First-principles data

compound, space group, case, method, remark, result, measured
M'-type yttrium tantalate, -, -, RPBE, -, theoretical least direct gap 4.48 eV, YTaO4 (C2/c): band gap = 5.0 eV (transmittance)
BaCr2As2 (105) surface, "I4/mmm, no. 139", -, PBEsol, -, surface energy 0.97 J/m2, -
Cs4PbO3, "P21, no. 4", -, r2SCAN+rVV10, -, theoretical band gap 2.27 eV, -
TlUOsO6, "Imma, no. 74", -, r2SCAN, -, largest spin moment within a sphere 1.01 μB; best other order less best altermagnet -1.3 meV per magnetic atom, -
RbNa2BO3, "Pmmn, no. 59", Si substitutional on B, r2SCAN with HSE06 band edges, -, zero phonon line (hole capture at charge 0) 2.43 eV; relaxation energy (hole capture at charge 0) 1.69 eV; mean phonon energy (hole capture at charge 0) 61 meV; lower bound on the Huang Rhys factor (hole capture at charge 0) 27.9; classical barrier to nonradiative capture (hole capture at charge 0) 0.08 eV, -
Mg2Hf2Pt4Sb3As, C2, -, r2SCAN, -, energy of mixing from MgHfPt2Sb2 and MgHfPt2As2 in the I-42d structure 11.82 meV/atom, -
TiCuIn2, P4/mmm, -, r2SCAN, -, quadrupole coupling size (Cu) 12.5 MHz; highest NQR line (Cu) 6.25 MHz; field gradient Vzz (In) 12.5 ×10²¹ V/m²; field gradient's asymmetry (In) 0.27; quadrupole coupling size (In) 233 MHz; highest NQR line (In) 38.5 MHz, -
K6NbTlAs4, "Pnma, no. 62", -, r2SCAN+rVV10, -, "electrons per atom (filled shells, K 3p) 6.0; band centre from the valence band top (filled shells, K 3p) -14.48 eV; electrons per atom (filled shells, Nb 4d) 4.1; electrons per atom (filled shells, Tl 6s) 1.7; band centre from the valence band top (filled shells, Tl 6s) -5.36 eV; electrons per atom (filled shells, Tl 6p) 1.7", -
Sc2Rh4GaAl, "P4/mmm, no. 123", -, r2SCAN, -, elastic constant C33 309.8 GPa; elastic constant C44 91.72 GPa; Poisson's ratio (Hill average) 0.279; longitudinal speed of sound in a polycrystal 6.024 km/s; transverse speed of sound in a polycrystal 3.335 km/s; elastic Debye temperature 450.8 K, -
K3LiPd2O6, C2/m, -, r2SCAN, -, distance to the next valence band 0.19 eV, -
Sr4ZnFe3O12, "Im-3m, no. 229", -, HSE06, -, theoretical gap of one spin 2.30 eV, -
AlGeS, "R-3m, no. 166", p-type conduction, r2SCAN with spin–orbit coupling, "The undoped crystal's own electrons and holes change the coefficient by 10 μV/K or more up to 10¹⁸ per cm³ at 600 K and up to 10¹⁹ at 900 K, and the second set's often at heavier doping and lower temperature too. Those values hang on the gap, and on giving electrons and holes the same relaxation time. r2SCAN usually makes a gap too narrow. HSE06 gives these bands a gap of 0.78 eV", highest power factor over relaxation time (300 K) 4.7 ×10¹⁰ W/(m K² s); highest power factor over relaxation time (600 K) 14 ×10¹⁰ W/(m K² s); highest power factor over relaxation time (900 K) 24 ×10¹⁰ W/(m K² s), -
Cs2ReI5Br, "I4mm, no. 107", -, r2SCAN+rVV10, -, "sizes of spin moments (with spin-orbit coupling, Re) 1.91 μB", -
La2YScS6, "P21/c, no. 14", -, r2SCAN, -, energy above hull 12 meV/atom; cohesive energy 5.80 eV/atom; density 4.16 g/cm³, -
In(101)/Bi(0001) junction, -, -, r2SCAN+rVV10, -, work of separation 0.599 J/m²; shortest distance across 3.15 Å; contact potential -0.137 eV, -
HgZnSe2, "I-42d, no. 122", at T = 300 K, r2SCAN+rVV10, -, median free path (heat carriers) 11 nm; median speed (heat carriers) 1.6 km/s; median lifetime (heat carriers) 5.4 ps, -
Mg3BiN, "Pm-3m, no. 221", -, r2SCAN, -, mean electron effective mass 0.23 m_e, -
ZrRhP, "P21/m, no. 11", -, r2SCAN, -, mean Bader charge (Zr) 1.68 e; mean Bader charge (Rh) -0.61 e; mean Bader charge (P) -1.07 e, -
LaPd3Ga4, "P4/mmm, no. 123", -, r2SCAN, -, mean Bader charge (La) 1.62 e; mean Bader charge (Pd) -0.98 e; mean Bader charge (Ga) 0.33 e, -
Mg2SeBr2, R-3m, at 300 K, r2SCAN+rVV10, -, frequency below which heat is carried (50%) 59 cm-1; frequency below which heat is carried (90%) 123 cm-1, -
silver copper sulfide (AgCuS), "Cmcm, no. 63", -, HSE06, -, theoretical band gap 1.02 eV, "AgCuS (room-temperature orthorhombic (beta), Cmc21): band gap = 0.9 eV (optical diffuse reflectance)"
LuCuSnS3, "P21/m, no. 11", -, HSEsol, -, theoretical smallest direct gap 2.342 eV, -
Tl2CdGeBr6, "R3, no. 146", -, r2SCAN+rVV10, -, mean electron effective mass 0.37 m_e, -
Ti6CrIr5, "Cmmm, no. 65", -, r2SCAN, -, states at Fermi level with spin-orbit coupling 0.60 per eV per atom; cohesive energy with spin-orbit coupling 6.10 eV/atom, -